Reported measurements

[measured] BiIn (PH4I type (B10), P4/nmm, 4 atoms per cell): unit cell volume = 119.2 Å³, or 29.81 Å³ per atom
[measured] Ca12Be17O29 (F-43m, Z = 4, diffraction): unit cell volume = 2758 Å³, or 11.89 Å³ per atom
[measured] Sr2ZnGe2O7 (P-421m, 24 atoms per cell, 295 K, powder XRD): unit cell volume = 354.1 Å³, or 14.75 Å³ per atom
[measured] C6H8N4S (C2/c, 152 atoms per cell, 293 K, diffraction): unit cell volume = 1513 Å³, or 9.95 Å³ per atom